Calculated properties

tetragonal BaNb$_4$O$_6$ [P4/mmm], element: O
functional: r2SCAN, initial state alone
mean initial-state O 1s core-level binding energy: 530.16 eV
span of 1s core-level energies over all oxygen sites without final-state effects: 1.54 eV

tetragonal Bi$_2$OS$_2$ [P4/nmm], isolated sheet, 1-layer slab
functional: MACE-MPA-0+D3(BJ) (machine-learned potential)
energy of cleavage: 0.8 J/m²

monoclinic LiAl(SO$_4$)$_2$ (lithium aluminium sulfate) [C2/m]
functional: hybrid DFT (HSE06)
formation energy: -1.9 eV atom⁻¹

tetragonal KCu$_4$Se$_3$ [P4/mmm]
functional: r2SCAN+rVV10, from the optical spectrum
plasma frequency ω$_p$ of the free electrons: 2.31 eV

Rb2NiPdF6 [P63/mmc]
functional: r2SCAN+U
calculated lowest direct bandgap: 2.38 eV

Mg2Fe(CN)6 [P-31m]
functional: DFT (r2SCAN)
formation energy: -0.2 eV atom⁻¹

tetragonal InThTe [P4/nmm]
functional: DFT-PBEsol
net spin moment: 0.0 μB/atom

cubic Cs$_3$Bi (tricesium bismuthide) [Fm-3m]
functional: DFT-PBE
m$_e$*: 0.13 m_0

rhombohedral Pb$_3$CdTe$_4$ [R-3m]
functional: DFT-PBEsol
remark: doubtful
mean electronic dielectric constant ε$_∞$: 28.95
n$_{avg}$ (long-wavelength limit, mean over directions): 5.380

Na3MnSnP3 [P-4m2]
functional: DFT (r2SCAN)
average volume per atom: 21 Å³ per atom

tetragonal Tl$_4$GaCl$_5$ [I4]
functional: DFT-PBE
average volume per atom: 34 Å³ per atom

NbSeCl3 [P2/c]
functional: hybrid DFT (HSE06)
calculated lowest direct bandgap: 1.94 eV

orthorhombic FeNiAs$_2$ [Pmc2$_1$], ISPIN = 1
functional: DFT (r2SCAN)
volumetric mass density: 8.18 g/cc
cohesive energy per atom: 3.88 eV atom⁻¹
electronic DOS g(E$_F$): 0.61 per eV per atom

tetragonal NaMgAs [P4/nmm]
functional: DFT (r2SCAN)
average volume per atom: 23 Å³ per atom
lab value: volume 23.18 Å³/atom (diffraction)

orthorhombic K$_2$CuAs [Cmcm], P = 3 GPa
functional: DFT-PBEsol
m$_e$*: 0.34 m_0

CuAu-I-type platinum manganese, transition: Néel
functional: r2SCAN linear response, mean field
linear-response MFA antiferromagnetic transition temperature T_N: 1145 K